Compound & Space group & Case & measured & Method & Result \\
\hline
SmTe & P63/mmc, no. 194 & optimized from the NiAs prototype & - & PET-OMat-S (machine-learned potential) & lowest optical phonon at the zone centre (negative if imaginary) 94.49 cm⁻¹ \\
ordered Nb0.25Ta0.75 & P4/mmm, no. 123 & - & - & PBEsol & lowest optical phonon at the zone centre (negative if imaginary) 99.38 cm⁻¹; resistivity from phonons at 300 K (in the basal plane) 14.53 μΩ cm; resistivity from phonons at 300 K (along c) 14.09 μΩ cm; electron-phonon coupling constant λ 1.012; electrons' mean free path at 300 K 3.282 nm \\
rock-salt LiI & - & uniaxial strain ε = -2% along [001] & - & MACE-MPA-0 (machine-learned potential) & lowest optical phonon at the zone centre (negative if imaginary) 61.81 cm⁻¹ \\
LiBGeO4 & I-4, no. 82 & under biaxial strain of +1.6% in the (001) plane & - & PBEsol & lowest optical phonon at the zone centre (negative if imaginary) 230.1 cm⁻¹; mean lattice thermal conductivity at 300 K 16.44 W/(m K); lattice thermal conductivity across the c axis at 300 K 17.36 W/(m K); lattice thermal conductivity along the c axis at 300 K 14.61 W/(m K); mean lattice thermal conductivity at 300 K with a single isotope of each element 17.01 W/(m K) \\
delafossite CuRhO2 & R-3m, no. 166 & - & - & PBEsol & lowest optical phonon at the zone centre (negative if imaginary) 135.9 cm⁻¹ \\
HgPbSSe & Pmm2, no. 25 & - & - & PBE & lowest optical phonon at the zone centre (negative if imaginary) 20.60 cm⁻¹ \\
Sc4C3 & R-3m, no. 166 & - & - & PET-OMat-S+D3(BJ) (machine-learned potential) & lowest optical phonon at the zone centre (negative if imaginary) 111.7 cm⁻¹ \\
RuIrGeSi & P4mm, no. 99 & - & - & PBEsol & lowest optical phonon at the zone centre (negative if imaginary) 52.03 cm⁻¹ \\
FeCo2S4 & Fd-3m & - & - & MACE-MPA-0 (machine-learned potential) & lowest optical phonon at the zone centre (negative if imaginary) 120.9 cm⁻¹ \\
IrAgCu2 & P3m1, no. 156 & - & - & PET-OMAD-S (machine-learned potential) & lowest optical phonon at the zone centre (negative if imaginary) 55.98 cm⁻¹ \\
InGaAs2 & P3m1 & - & - & PBEsol+D3(BJ) & lowest optical phonon at the zone centre (negative if imaginary) 41.50 cm⁻¹ \\
Pt2Si & I4/mmm, no. 139 & at 6 GPa & Pt2Si (I4/mmm): resistivity = 35.2 μΩ cm (film, 295 K, four-point probe) & r2SCAN & lowest optical phonon at the zone centre (negative if imaginary) 146.4 cm⁻¹; resistivity from phonons at 300 K (in the basal plane) 4.332 μΩ cm; resistivity from phonons at 300 K (along c) 3.284 μΩ cm; electron-phonon coupling constant λ 0.264; electrons' mean free path at 300 K 38.68 nm \\
TiO2 & Fd-3m & -1.2% biaxial strain in the (001) plane & unstrained TiO2 (anatase, I41/amd): refractive index = 2.55 (visible); unstrained TiO2 (rutile, P42/mnm): electronic permittivity = 7.37 (weighted mean over directions), size of the birefringence = 0.28 (at 589 nm) & PBEsol & lowest optical phonon at the zone centre (negative if imaginary) -47.20 cm⁻¹; mean electronic relative permittivity 3.224; long-wavelength refractive index (mean over directions) 1.796; birefringence (extraordinary less ordinary index) 0.028 \\
hexagonal MoP & - & - & - & PET-OMat-S (machine-learned potential) & lowest optical phonon at the zone centre (negative if imaginary) 370.8 cm⁻¹ \\
zinc-blende ZnS & - & under biaxial strain of +1% in the (001) plane & unstrained ZnS (F-43m): thermal conductivity = 27 W/(m K) (m-ZnS grade); unstrained ZnS (cubic, F-43m): thermal conductivity = 0.27 W/(cm K) (300 K); unstrained ZnS (zincblende, F-43m): thermal conductivity = 26.5 W/(m K) (273 K) & PBEsol & lowest optical phonon at the zone centre (negative if imaginary) 274.8 cm⁻¹; mean lattice thermal conductivity at 300 K 41.36 W/(m K); lattice thermal conductivity across the c axis at 300 K 41.84 W/(m K); lattice thermal conductivity along the c axis at 300 K 40.38 W/(m K); mean lattice thermal conductivity at 300 K with a single isotope of each element 47.31 W/(m K) \\
CaPb2P2 & P-3m1 & - & - & PBEsol & lowest optical phonon at the zone centre (negative if imaginary) 44.21 cm⁻¹ \\
AlNbCO & P3m1, no. 156 & - & - & MACE-MPA-0 (machine-learned potential) & lowest optical phonon at the zone centre (negative if imaginary) 81.46 cm⁻¹ \\
CdAs2O6 & P-31m, no. 162 & - & - & PET-OMat-S (machine-learned potential) & lowest optical phonon at the zone centre (negative if imaginary) 123.5 cm⁻¹; mean lattice thermal conductivity at 300 K 8.797 W/(m K); lattice thermal conductivity across the c axis at 300 K 11.03 W/(m K); lattice thermal conductivity along the c axis at 300 K 4.322 W/(m K); mean lattice thermal conductivity at 300 K with a single isotope of each element 8.899 W/(m K) \\
TiHfCAs & P4/mmm, no. 123 & - & - & PBEsol & lowest optical phonon at the zone centre (negative if imaginary) -146.4 cm⁻¹ \\
cubic GaSb & - & under biaxial strain of -1% in the (001) plane & - & PET-MAD-S 1.6 (machine-learned potential) & lowest optical phonon at the zone centre (negative if imaginary) 223.9 cm⁻¹ \\
MoRuCo2 & P4/mmm & - & - & r2SCAN & lowest optical phonon at the zone centre (negative if imaginary) 148.7 cm⁻¹ \\
YScAl2N4 & R-3m, no. 166 & - & - & PBEsol & lowest optical phonon at the zone centre (negative if imaginary) 110.1 cm⁻¹; mean electronic relative permittivity 8.315; long-wavelength refractive index (mean over directions) 2.884 \\
TiMo2 & I4/mmm, no. 139 & lattice fixed to that of WMo2 & - & PET-MAD-S 1.6 (machine-learned potential) & lowest optical phonon at the zone centre (negative if imaginary) 204.9 cm⁻¹ \\
TiS & P-6m2 & - & - & LDA & lowest optical phonon at the zone centre (negative if imaginary) 357.0 cm⁻¹ \\